First-principles data

MgCuAgAu (F-43m) was studied in r²SCAN, where its intraband plasma frequency equals 8.56 eV, its v$_{F}$,rms equals 12.6 ×10⁵ m/s and its interconnect figure of merit ρλ equals 8.52 ×10⁻¹⁶ Ω m².
K$_{3}$La$_{2}$YSe$_{6}$ (C2/m) was studied in r2SCAN+rVV10, where its per-atom electron population of the occupied K(3p) states equals 6.0, its VBM-referenced center of mass of the occupied K 3p partial DOS equals -12.86 eV, its per-atom electron population of the occupied La(5d) states equals 1.8, its per-atom electron population of the occupied La(4f) states equals 0.2, its VBM-referenced center of mass of the occupied La 4f partial DOS equals -0.69 eV and its per-atom electron population of the occupied Y(4d) states equals 1.7.
CsUNpO$_{6}$ (Imma) was studied in r2SCAN+U, where its highest spin moment in any atom-centred sphere equals 1.82 μB and its min E(other magnetic orders) − min E(altermagnetic orders) equals -0.3 meV per magnetic atom.
Within r2SCAN+rVV10 shifted to the HSE06 gap, C$_{6}$H$_{3}$CsN$_{2}$O$_{6}$ (P$\bar{1}$) is found to have a calculated offset of the absorption onset above the band gap of 0.11 eV, a lowest photon energy with direct absorption coefficient α$_{dir}$ ≥ 10 μm⁻¹ of 2.51 eV, an absorption coefficient at 589 nm from direct transitions of 0.00 per μm and a limiting efficiency of a 0.5-micrometre-thick solar cell based on the direct absorption spectrum of 13.4 %.
SrRu$_{2}$S$_{5}$ (P$\bar{1}$) was studied in r²SCAN, where its calculated smallest direct gap equals 0.32 eV.
Within HSE, YSi$_{3}$ (I4/mmm) is found to have an average DOS within approximately ±0.4 eV of the Fermi level of 0.297 states/eV per atom.
Within r²SCAN, aluminium (Al) (P$\bar{6}$2m) is found to have a worst-axis resistivity scaling figure of merit ρ$_{0}$ × λ of 6.79 ×10⁻¹⁶ Ω m².
Within r²SCAN, MgZrPt2Sb2 (I-42d) (at 600 K) is found to have a single-grain lattice thermal conductivity κ$_{l}$ (a axis, 100 nm grain) of 2.6 W m-1 K-1, an intragranular κ$_{lat}$ along the b axis (grain size 100 nm) of 2.6 W m-1 K-1 and a lattice thermal conductivity along the c axis within a single 100 nm grain of 2.5 W m-1 K-1.
Within HSE, holes trapped by the film itself in amorphous Ge2As3Se5 (remark: this method missed its lab check; a learned potential made the glass; only 3 of 6 sites gave a value) is found to have a σ of the vertical level E − E$_{V}$ over sites, q = +2 → +1 of 0.18 eV.
Within HSE, a Mg-on-Si antisite defect in clinoenstatite (magnesium metasilicate) (at (0.05, 0.16, 0.82) on a 4e lattice site) is found to have a no-phonon line energy for electron trapping by the defect in charge state -1 of 3.83 eV, a relaxation energy for electron capture in charge state -1 of 1.36 eV, a mean phonon energy ħω for electron capture at q = -1 of 68 meV, a Huang–Rhys factor (lower bound) for electron capture in the -1 charge state of 19.9, a classical electron capture barrier for charge state -1 of 1.13 eV and a photoluminescence peak energy for radiative recombination of a conduction-band electron with the defect in charge state -1 of 2.48 eV.
Fe incorporated on the Zr sublattice in tetragonal strontium zirconium oxide was studied in r2SCAN with HSE06 band edges (remark: further charges may be stable; The perfect crystal gains by a distortion that a defect or a carrier set off in another calculation, so it is probably unstable at 0 K, and these numbers are for the undistorted form), where its no-phonon line energy for electron trapping by the defect in charge state 0 equals 3.27 eV, its relaxation energy for electron capture in charge state 0 equals 1.31 eV, its mean phonon energy ħω for electron capture at q = 0 equals 75 meV, its Huang–Rhys factor (lower bound) for electron capture in the 0 charge state equals 17.4, its classical electron capture barrier for charge state 0 equals 0.74 eV and its photoluminescence peak energy for radiative recombination of a conduction-band electron with the defect in charge state 0 equals 1.97 eV.
Within r2SCAN+rVV10 with HSE06 band edges, a hexagonal beryllium oxide (10$\bar{1}$0)/hexagonal lithium arsenide (10$\bar{1}$0) heterostructure is found to have a valence band offset (film relative to the substrate) of -4.99 eV and a conduction band offset (film relative to the substrate) of 3.52 eV.
Mg$_{2}$AgIn (P4/mmm) was studied in r²SCAN, where its magnesium electric field gradient (V$_{zz}$) equals 0.21 ×10²¹ V/m², its η of the EFG at Mg equals 0.00, its magnitude of C$_{Q}$(Mg) equals 1.02 MHz, its Mg NQR frequency ν$_{NQR}$ (highest line) equals 0.307 MHz, its silver electric field gradient (V$_{zz}$) equals 3.33 ×10²¹ V/m² and its η of the EFG at Ag equals 0.00.
a zinc-blende beryllium telluride (110)/tetragonal cadmium tin phosphide (110) heterostructure was studied in r2SCAN+rVV10 with HSE06 band edges (remark: not checked against measurements), where its valence band offset (film relative to the substrate) equals 0.00 eV and its conduction band offset (film relative to the substrate) equals 1.19 eV.
RbHgAlF$_{6}$ (P312) was studied in SevenNet-0 (machine-learned potential) (remark: without LO-TO splitting), where its maximum zone-center phonon frequency (no LO-TO splitting) equals 525 cm-1.
Within r²SCAN, MgAuGa (Pnma) is found to have a magnitude of C$_{Q}$(Ga) of 18.0 MHz and a Ga NQR frequency ν$_{NQR}$ (highest line) of 9.66 MHz.
Within r2SCAN+rVV10, K4La3PrS8 (R-3m) is found to have a first-neighbor distance r(Pr–S) of 2.89 Å, a first-neighbor distance r(La–S) of 2.90 Å and a first-neighbor distance r(K–S) of 3.22 Å.
Within Meep, on r2SCAN with the gap of HSE06, Ba$_{2}$Sn (Pnma) is found to have an extinction ratio of the wire grid at 248 nm of 13.0 dB and a pass-axis transmittance of the wire grid at 248 nm of 38 %.
Within r²SCAN, Sc$_{2}$Fe$_{2}$C$_{3}$ (C2/m) is found to have a per-atom electron population of the occupied Sc(3d) states of 1.8, a per-atom electron population of the occupied Fe(3d) states of 6.6, an occupied Fe 3d band center relative to the Fermi level of -3.05 eV, a per-atom electron population of the occupied C(2p) states of 3.4 and an occupied C 2p band center relative to the Fermi level of -3.92 eV.
Within r²SCAN, SrAgAuSn$_{2}$ (I$\bar{4}$m2) is found to have a strontium electric field gradient (V$_{zz}$) of 0.49 ×10²¹ V/m², a η of the EFG at Sr of 0.00, a magnitude of C$_{Q}$(Sr) of 3.64 MHz, a Sr NQR frequency ν$_{NQR}$ (highest line) of 0.607 MHz, a silver electric field gradient (V$_{zz}$) of -1.95 ×10²¹ V/m² and a η of the EFG at Ag of 0.00.
galena (lead sulphide) was studied in GGA-PBEsol, where its calculated band gap equals 0.2 eV. Experimentally, it has a band gap of 0.41 eV (bulk).
Within r2SCAN+U, In$_{2}$AlVO$_{6}$ (R3) is found to have an average on-site IFC (In) of 267 N/m, an average on-site IFC (Al) of 264 N/m, an average on-site IFC (V) of 309 N/m and an average on-site IFC (O) of 211 N/m.
Within r²SCAN, WCoRu (Ima2) is found to have an average QTAIM charge of W of 0.78 e, an average QTAIM charge of Co of -0.41 e and an average QTAIM charge of Ru of -0.37 e.
Within r2SCAN+U, FeSc(AsO4)2 (I-4m2) is found to have a specific heat capacity at constant volume c$_{V}$ (T = 298 K) of 0.574 kJ/(kg K).
Within GGA-PBEsol, Al6P5As (C222) (+0.8% uniaxial strain along [010]) is found to have a lowest zone-center optical phonon frequency (negative if imaginary) of 107.3 cm-1, a Tr(κ$_{L}$)/3 at 300 K of 39.22 W m-1 K-1 and an isotropic average of the lattice thermal conductivity tensor at 300 K in the absence of isotopic disorder of 39.22 W m-1 K-1.
Within r²SCAN, Na$_{2}$Mg(SeO$_{4}$)$_{2}$·2H$_{2}$O (P$\bar{1}$) is found to have an rms atomic displacement of sodium per Cartesian direction at 0 K of 0.075 Å, an rms atomic displacement of magnesium per Cartesian direction at 0 K of 0.054 Å, an rms atomic displacement of hydrogen per Cartesian direction at 0 K of 0.134 Å, an rms atomic displacement of selenium per Cartesian direction at 0 K of 0.038 Å and an rms atomic displacement of oxygen per Cartesian direction at 0 K of 0.065 Å.
BaSc$_{2}$Pt$_{2}$ (I4/mmm) was studied in r²SCAN, where its barium electric field gradient (V$_{zz}$) equals 5.63 ×10²¹ V/m², its η of the EFG at Ba equals 0.00, its magnitude of C$_{Q}$(Ba) equals 32.2 MHz, its Ba NQR frequency ν$_{NQR}$ (highest line) equals 16.1 MHz, its scandium electric field gradient (V$_{zz}$) equals 2.99 ×10²¹ V/m² and its η of the EFG at Sc equals 0.00.
Sr2YAlCr2O7 (Ima2) was studied in r2SCAN+U, where its B/G ratio equals 1.63, its compressional wave velocity equals 6.45 km s⁻¹, its transverse speed of sound equals 3.74 km s⁻¹, its average speed of sound equals 4.15 km s⁻¹, its Θ$_{D}$ equals 525 K and its minimum lattice thermal conductivity equals 1.4 W m-1 K-1.
Within r²SCAN, YAgAu$_{4}$Al$_{2}$ (R$\bar{3}$m) is found to have a width of the photon-energy range with hyperbolic dispersion of 0.00 eV and a ⟨ε$_{2}$^inter⟩ (800–2500 nm) of 50.
LiLaCe$_{2}$N$_{4}$ (Cmcm) was studied in r²SCAN, where its bulk modulus B$_{0}$ equals 134 GPa.
Within HSE, Sr$_{2}$ScUO$_{6}$ (P2$_{1}$/c) is found to have a largest sphere-integrated U moment magnitude of 0.88 μB.
Within r²SCAN, B19 MoIr (Pmma) (spin-restricted) is found to have an atomic volume of 15 Å³/atom. In the lab, MoIr (Pmma) shows a volume of 14.64 Å³/atom (diffraction).